First-principles data

triclinic C30H32N2O2 (P-1) by r2SCAN+D3(BJ) → a-axis length 7.383 Å, lattice constant c 9.870 Å, crystal density 1.352 g/cm3, average nearest-neighbor distance 1.150 Å, shortest H–X distance (X in the first shell) 1.080 Å, longest H–neighbour distance in the first coordination sphere 1.096 Å
trigonal Rb3KNa2Bi2 (P3m1), Se atom occupying a Bi lattice site (SeBi) (site 1 of 2), 1 in 8 by r2SCAN → a-axis length 5.781 Å, lattice constant c 11.70 Å, mean dopant–neighbour distance over the 3 closest atoms 3.334 Å, change in cell volume per atom -0.719 %
monoclinic NaSb (P2_1/c) by revPBE → a-axis length 6.910 Å, length of lattice vector b 6.508 Å, lattice constant c 12.759 Å, lattice parameter β 117.32 degrees; vs experiment: a = 6.8, b = 6.34, c = 12.48 Å (experimental cell quoted from Crystal Structures 1, on the paper's own axes)
Au5Ag4Ge (P4/mmm) by r2SCAN → a-axis length 2.918 Å, lattice constant c 20.60 Å, crystal density 14.09 g/cm3, average nearest-neighbor distance 2.906 Å, minimum distance between any two atoms 2.900 Å
cubic Pd2ZrGa (Fm-3m) by revTPSS → a-axis length 6.377 Å; vs experiment: a = 6.375 Å (polycrystal, powder XRD)
tetragonal TiCuGeSi (P4/nmm) by r2SCAN → a-axis length 3.607 Å, lattice constant c 8.724 Å, crystal density 6.208 g/cm3, average nearest-neighbor distance 2.530 Å, minimum distance between any two atoms 2.462 Å
monoclinic InRhF6 (C2/m) by HSE06+D3 → a-axis length 5.160 Å, length of lattice vector b 8.441 Å, lattice constant c 5.125 Å, crystal density 5.067 g/cm3, average nearest-neighbor distance 1.985 Å, conventional unit-cell parameter β 103.1 degrees
tetragonal BaCdBiF (P4/nmm) by PBEsol → a-axis length 4.633 Å, lattice constant c 9.692 Å, crystal density 7.626 g/cm3, average nearest-neighbor distance 2.828 Å
rhombohedral Ti8C5 (R-3m), Pt atom occupying a Ti lattice site (PtTi) (3-fold site), 1 in 16 by r2SCAN → a-axis length 6.103 Å, lattice constant c 14.77 Å, mean dopant–neighbour distance over the 3 closest atoms 2.215 Å, change in cell volume per atom -1.169 %
orthorhombic SrGaSb (Pnma) by r2SCAN → a-axis length 8.225 Å, length of lattice vector b 4.860 Å, lattice constant c 9.222 Å, crystal density 5.028 g/cm3, average nearest-neighbor distance 2.926 Å, minimum distance between any two atoms 2.687 Å
monoclinic Cu2HgSiSTe3 (Cm), Sb atom occupying a Te lattice site (SbTe) (site 1 of 2), 1 in 12 by r2SCAN → a-axis length 8.479 Å, length of lattice vector b 8.465 Å, lattice constant c 7.076 Å, mean dopant–neighbour distance over the 4 closest atoms 2.614 Å, change in cell volume per atom -0.120 %
tetragonal manganese mononitride (MnN) (I4/mmm), +1% biaxial strain in the (001) plane by PBEsol → a-axis length 2.933 Å, lattice constant c 4.024 Å, crystal density 6.616 g/cm3, average nearest-neighbor distance 2.012 Å, shortest N–X distance (X in the first shell) 2.012 Å, longest N–neighbour distance in the first coordination sphere 2.074 Å; vs experiment: unstrained MnN (I4/mmm): a = 2.994, c = 4.175 Å (synchrotron powder X-ray diffraction)
rhombohedral ScInN2 (R-3m), at 6 GPa by r2SCAN → a-axis length 3.236 Å, lattice constant c 15.53 Å, crystal density 6.643 g/cm3, average nearest-neighbor distance 2.257 Å, shortest N–X distance (X in the first shell) 2.240 Å, longest N–neighbour distance in the first coordination sphere 2.306 Å
monoclinic TiVSn2S8 (P2/m), +1% biaxial strain in the (001) plane by r2SCAN+D3(BJ) → a-axis length 5.768 Å, length of lattice vector b 7.090 Å, lattice constant c 6.206 Å, crystal density 3.878 g/cm3, average nearest-neighbor distance 2.444 Å, shortest S–X distance (X in the first shell) 2.411 Å
orthorhombic Sr4RuMnO8 (Cmmm), N atom occupying an O lattice site (NO) (next to 1 Mn), 1 in 16 by r2SCAN (remark: not the ground state) → a-axis length 5.470 Å, length of lattice vector b 12.56 Å, lattice constant c 5.467 Å, average distance from the dopant site to its nearest neighbor 1.814 Å, change in cell volume per atom -0.440 %
Rh3Pd (I4/mmm) by r2SCAN → a-axis length 3.822 Å, lattice constant c 7.661 Å, crystal density 12.32 g/cm3, average nearest-neighbor distance 2.703 Å